{"compound": "TlCu5V3O13", "space_group": "P-1, no. 2", "method": "r²SCAN+U", "Tl 6s orbital occupancy per atom": 1.8, "centre of gravity of the occupied Tl 6s states with respect to the top of the valence band [eV]": -2.23, "Tl 6p orbital occupancy per atom": 0.5, "centre of gravity of the occupied Tl 6p states with respect to the top of the valence band [eV]": -3.18, "Cu 3d orbital occupancy per atom": 9.2, "centre of gravity of the occupied Cu 3d states with respect to the top of the valence band [eV]": -3.41}
{"compound": "SrBiO3", "space_group": "C2/m", "method": "DFT-r2SCAN", "band-gap shift per unit pressure [meV/GPa]": 7.2, "calculated ∂E_g/∂(ln V) [eV]": -0.86, "calculated volume deformation potential of the minimum direct band gap [eV]": -1.85, "bulk modulus under hydrostatic loading [GPa]": 120}
{"compound": "Tl2NiCrF6", "space_group": "I4/mmm", "method": "r²SCAN+U", "energy separation to the next valence band of the same spin [eV]": 1.04}
{"compound": "LaZn3As3", "space_group": "P63/m, no. 176", "method": "r²SCAN+rVV10", "hull distance [meV/atom]": 64, "cohesive energy [eV atom⁻¹]": 3.29, "crystal density [g/cm^3]": 5.43}
{"compound": "SiO2 (silicon(IV) oxide)", "space_group": "P21/c, no. 14", "system": "(001)-plane biaxial strain: -2.4%, cell clamped out of plane", "method": "HSE06+BSE", "E_b (lowest direct exciton) [eV]": 1.220, "n_BSE(589 nm)": 1.563, "measured": "unstrained SiO2 (amorphous): refractive index = 1.458 (visible); unstrained SiO2 (α-quartz, P3121): exciton binding energy = 0.6 eV (single crystal, approximate, absorption edge minus first exciton peak)"}
{"compound": "AgGaSnO4", "space_group": "I-4, no. 82", "method": "r²SCAN+D3(BJ)", "calculated smallest direct gap [eV]": 1.216}
{"compound": "MoTc7As15Te", "space_group": "Pm, no. 6", "system": "(1 0 1)-oriented surface", "method": "RPBE", "RPBE-calculated adsorption energy E_ads for OH [eV]": -0.25, "relative adsorption energy E_ad(H) − E_ad(OH) at the RPBE level [eV]": 0.36}
{"compound": "PbAgBi", "space_group": "P63mc", "system": "on the lattice of CdAgBi", "method": "HISS", "density of states N(E) averaged over approximately E_F ± 0.2 eV [states/eV per atom]": 0.222}
{"compound": "La3Cu2Au3", "space_group": "Cmcm, no. 63", "method": "DFT-r2SCAN", "optical reflectivity R at 450 nm [%]": 43, "optical reflectivity R at 550 nm [%]": 54, "optical reflectivity R at 633 nm [%]": 62, "optical reflectivity R at 650 nm [%]": 63}
{"compound": "LaGa3", "space_group": "P63/mmc, no. 194", "method": "DFT-r2SCAN", "mean atoms-in-molecules (AIM) charge on La [e]": 1.41, "mean atoms-in-molecules (AIM) charge on Ga [e]": -0.47}
{"compound": "Sc3Ir2In4", "space_group": "P-6, no. 174", "method": "DFT-r2SCAN", "plasma energy [eV]": 2.87, "square root of the mean-square Fermi velocity [×10⁵ m/s]": 4.12, "electrical resistivity times electron MFP [×10⁻¹⁶ Ω m²]": 26.9, "smallest principal plasma frequency [eV]": 1.74, "largest principal value of ω_p [eV]": 4.32, "best-axis ρλ [×10⁻¹⁶ Ω m²]": 12.4}
{"compound": "Sc5VN6", "space_group": "C2/m", "method": "DFT-r2SCAN", "atomic volume [Å³/atom]": 10.9}
{"compound": "Bi2Cu2O2SeS", "space_group": "P4mm, no. 99", "system": "p-type carriers", "method": "r²SCAN+SOC", "remark": "The undoped crystal's own electrons and holes change the coefficient by 10 μV/K or more up to 10¹⁸ per cm³ at 300 K, up to 10¹⁹ at 600 K and up to 10²⁰ at 900 K, and the second set's often at heavier doping and lower temperature too. Those values, of which some even have their sign reversed, hang on the gap, and on giving electrons and holes the same relaxation time. r2SCAN usually makes a gap too narrow. HSE06 gives these bands a gap of 0.82 eV", "Seebeck coefficient α for a doping density of 1e+18/cm³ at 300 K [μV K⁻¹]": 614, "Seebeck coefficient α for a doping density of 1e+19/cm³ at 300 K [μV K⁻¹]": 429, "Seebeck coefficient α for a doping density of 1e+20/cm³ at 300 K [μV K⁻¹]": 248, "Seebeck coefficient α for a doping density of 1e+21/cm³ at 300 K [μV K⁻¹]": 113}
{"compound": "In(101) on a Ti(0001) substrate", "method": "r²SCAN+rVV10", "W_sep [J m-2]": 2.71, "d_min (film–substrate) [Å]": 2.69, "CPD [eV]": -0.67}
{"compound": "ZrO2 (zirconium(IV) oxide)", "space_group": "Pnma, no. 62", "method": "DFT-r2SCAN", "formation enthalpy [eV atom⁻¹]": -3.72, "measured": "ZrO2 (baddeleyite, P21/c): formation enthalpy = -1100.6 kJ/mol"}
{"compound": "SrPd4Au2", "space_group": "I4/mmm", "method": "DFT-r2SCAN", "atomic volume [Å³/atom]": 18.3}
{"compound": "Hf4InN", "space_group": "P2/m", "method": "DFT-r2SCAN", "shear modulus of elasticity [GPa]": 64.5, "Young's modulus (Y) [GPa]": 167, "Poisson's coefficient ν": 0.30, "crystal density [g/cm^3]": 12.4, "bulk modulus under hydrostatic loading [GPa]": 137, "elastic anisotropy index Aᵁ": 0.83}
{"compound": "InTaCl6", "space_group": "R-3m, no. 166", "method": "r²SCAN+rVV10 shifted to the HSE06 gap", "refractive index for 589 nm light polarised normal to the c axis": 2.22, "n (E ∥ c, λ = 589 nm)": 2.31}
{"compound": "post-titanite CaGe2O5", "system": "(2 0 1)-oriented surface, terminated by O over CaGe2O2, from the bulk band edges", "method": "DFT-r2SCAN", "surface ionization potential [eV]": 7.57}
{"compound": "LaNpO5", "space_group": "C2/c", "method": "DFT-r2SCAN", "Np–O nearest-neighbor distance [Å]": 1.88, "La–O nearest-neighbor distance [Å]": 2.42}
{"compound": "Pb2AlPaO6", "space_group": "R3, no. 146", "method": "DFT-HSE06", "calculated smallest valence-to-conduction band separation at the same k-point [eV]": 3.36}
{"compound": "WMoS4", "space_group": "P-3m1, no. 164", "system": "nitrogen at the sulfur position (NS), Wyckoff 2d, x = 1/3, y = 2/3, z = 0.94", "method": "r²SCAN+rVV10 with HSE06 band edges", "(1-/0) acceptor level above the valence band [eV]": 0.47, "(1-/0) acceptor level below the conduction band [eV]": 0.88}
{"compound": "BaFe4P12", "space_group": "Im-3", "method": "DFT-r2SCAN", "mean atoms-in-molecules (AIM) charge on Ba [e]": 1.22, "mean atoms-in-molecules (AIM) charge on Fe [e]": 0.38, "mean atoms-in-molecules (AIM) charge on P [e]": -0.23}
{"compound": "La3ThN4", "space_group": "Cmmm, no. 65", "method": "DFT-r2SCAN", "hyperbolic bandwidth [eV]": 0.00, "⟨ε_2^inter⟩ (800–2500 nm)": 0.32}
{"compound": "Ca11(CN2)2N6", "space_group": "P42/mnm, no. 136", "system": "300 K", "method": "DFT-r2SCAN", "single-grain lattice thermal conductivity κ_l (a axis, 100 nm grain) [W/(m K)]": 1.2, "phonon thermal conductivity in the b direction inside one 100 nm grain [W/(m K)]": 1.2, "lattice contribution to the thermal conductivity along c within one grain of size 100 nm [W/(m K)]": 3.0}
{"compound": "Pd3Ag4Au2", "space_group": "C2/m, no. 12", "method": "DFT-r2SCAN", "density of electronic states at ε_F [per eV per atom]": 0.24}
{"compound": "Se2S", "space_group": "P1, no. 1", "method": "r²SCAN and r²SCAN+rVV10", "remark": "signs depend on the cell's orientation", "r22^ion [pm/V]": -0.62, "r11^ion [pm/V]": -0.43, "r12^ion [pm/V]": -0.53, "r33^ion [pm/V]": -0.16, "r31^ion [pm/V]": -0.49, "r51^ion [pm/V]": -0.21}
{"compound": "Sr6GeO8", "space_group": "Fm-3m", "system": "(100) surface, ending in O over Sr4O2, from the bulk band edges", "method": "DFT-HSE06", "CBM depth below vacuum [eV]": 1.17}
{"compound": "SrPd2Sb2", "space_group": "P21/m, no. 11", "method": "DFT-r2SCAN", "calculated E_gap [eV]": 0.00, "measured": "SrPd2Sb2 (I4/mmm): band gap = 0 eV (a metal, no gap)"}
{"compound": "Ti2PdNiZn2In2", "space_group": "P-4m2, no. 115", "method": "MACE-MPA-0 (machine-learned potential)", "min. optical phonon freq. at Γ (imag. as negative) [cm^-1]": -31.77}
{"compound": "Pu2H2Br3Cl", "space_group": "P3m1, no. 156", "method": "r²SCAN+rVV10", "net magnetization [μB per atom]": 0.00}
{"compound": "Ag2S3", "space_group": "Fdd2, no. 43", "system": "(1 0 0)-oriented surface, 15.0-Å-thick slab", "method": "DFT-r2SCAN", "CBM depth below vacuum [eV]": 4.31}